DFT results

crystal & space group & system & functional & result & measured \\
\hline
In2HfS5 (indium hafnium sulfide) & No. 164 & - & r2SCAN+rVV10 & ρ 5.01 g/cm3; E_hull (compound itself excluded from the hull) 46 meV/atom; cohesive energy Ec 4.53 eV/atom & - \\
In2NAs & R3m & - & LDA & atomic volume 21 Å^3/atom & - \\
Ba-Bi compound Ba5Bi3 & No. 193 & (10-10) slab & PBE & surface energy 0.4 J m-2 & - \\
Lu2MgPt3 & P63/mmc & no spin & r2SCAN & formation energy from the elements -1.1 eV/atom & - \\
Cs5GdO4 (cesium gadolinium oxide) & No. 82 & - & PBE & maximum atomic magnetic moment μ_max 6.74 μB; magnetisation μ0M 0.23 T; energy change from FM to the most stable non-FM ordering 0.0 meV per magnetic atom & - \\
Na5Pt6Ge6 (sodium platinum germanide) & No. 229 & - & a learned potential, Reuss's bound at 300 K, on a structure that the potential relaxed and DFT didn't & Reuss bulk modulus at 300 K from a machine-learning interatomic potential 62.7 GPa & - \\
LiGaO2 (lithium gallium oxide) & No. 141 & - & r2SCAN+rVV10 & atomic volume 9 Å^3/atom & LiGaO2 (Pna21): volume = 10.75 Å³/atom (diffraction) \\
half-Heusler TiRhSb & No. 216 & - & r2SCAN+rVV10 & lowest optical phonon frequency at Γ 210 cm⁻¹; highest Γ-point phonon frequency including LO–TO splitting 283 cm⁻¹; mean polar phonon frequency 232 cm⁻¹ & - \\
PbGe2S3 & No. 14 & - & r2SCAN & ε_elec from r2SCAN 10.21 & - \\
SrZrO3 (strontium zirconium oxide) & No. 74 & - & r2SCAN & formation energy from the elements -3.6 eV/atom & SrZrO3 (Pnma): formation enthalpy = -1767.3 kJ/mol, or -3.6634 eV/atom (298 K) \\
Ni2Mn3O8 & P-1 & - & PBE & atomic volume 10 Å^3/atom & - \\
ilmenite-type ZnSiO3 & No. 148 & - & r2SCAN & coherence fraction κC/(κP + κC) at 300 K from r2SCAN BTE calculations 4 %; max-to-min anisotropy ratio of the phonon thermal conductivity at 300 K from r²SCAN BTE calculations 1.72; minimum principal component of κph(300 K) from the BTE at the r²SCAN level 8.51 W/(m·K); r2SCAN average phonon linewidth-to-frequency ratio at 300 K 1.4 %; highest principal lattice thermal conductivity (LTC) at 300 K from an r2SCAN phonon BTE calculation 14.67 W/(m·K); cutoff MFP giving half of the total lattice thermal conductivity at 300 K by the BTE with the r2SCAN meta-GGA 46.7 nm & - \\
SiSn & P63mc & - & LDA & atomic volume 26 Å^3/atom & - \\
Na4FeO4 (sodium iron oxide) & No. 2 & - & PBE & atomic volume 14 Å^3/atom & volume = 13.48 Å³/atom (diffraction) \\
WSSe & No. 164 & two-dimensional crystal, 2-layer-thick film & MACE-MPA-0+D3(BJ) (machine-learned potential) & cleavage energy 0.5 J m-2 & - \\
LuSF & Pnma & - & r2SCAN & E_hull (compound itself excluded from the hull) 24 meV/atom & - \\
Pt-Al compound Pt2Al3 & No. 164 & - & PW91 & atomic volume 16 Å^3/atom & - \\
Co-åkermanite (Ca2CoSi2O7) & - & - & r2SCAN+U & calculated E_gap 3.7 eV & - \\
AuCu3-type YIn3 & Pm-3m & +1% biaxial strain in the (001) plane & PBEsol & minimum optical phonon frequency ω_min at the Γ point (imaginary modes negative) 89.22 cm⁻¹; phonon contribution to the basal-plane electrical resistivity at 300 K 13.66 micro-ohm cm; phonon contribution to the c-axis resistivity at 300 K 12.39 micro-ohm cm; electron-phonon coupling constant λ 0.450; electron MFP at 300 K 9.540 nm & unstrained YIn3 (Pm-3m): resistivity = 8 μΩ cm (single crystal, 295 K, four-wire resistance) \\
TaWTiRu & F-43m & - & MACE-MPA-0 (machine-learned potential) & Voigt–Reuss–Hill shear modulus 77.95 GPa; modulus of elasticity (Hill average) 213.4 GPa; single-crystal elastic constant C11 377.5 GPa; single-crystal elastic constant C12 218.1 GPa; single-crystal elastic constant C44 76.79 GPa; Poisson's ratio (Voigt–Reuss–Hill average) 0.369 & - \\
Ga4AlIn3O12 & R3 & - & MACE-MPA-0 (machine-learned potential) & formation energy from the elements -2.0 eV/atom & - \\
LaScAl2O6 (lanthanum scandium aluminum oxide) & No. 121 & - & BLYP & harmonic mean of the directional hole effective masses 1.100 m₀ & - \\
YCoGe2 (yttrium cobalt germanide) & No. 63 & - & r2SCAN & ρ 6.95 g/cm3; E_hull (compound itself excluded from the hull) 0 meV/atom; cohesive energy Ec 4.76 eV/atom; total density of states (TDOS) at EF 0.43 per eV per atom & - \\
RbN2 (rubidium nitride) & No. 139 & - & PBEsol & single-crystal elastic constant C44 4.94 GPa; unscreened plasma energy averaged over polarisation directions 3.461 eV; free-carrier plasma energy in the ab plane 2.951 eV; bare c-axis plasma frequency ωp,c 4.304 eV; ⟨ρλ⟩ (orientational average) 16.65 10⁻¹⁶ Ω m²; in-plane ρλ product 22.88 10⁻¹⁶ Ω m² & - \\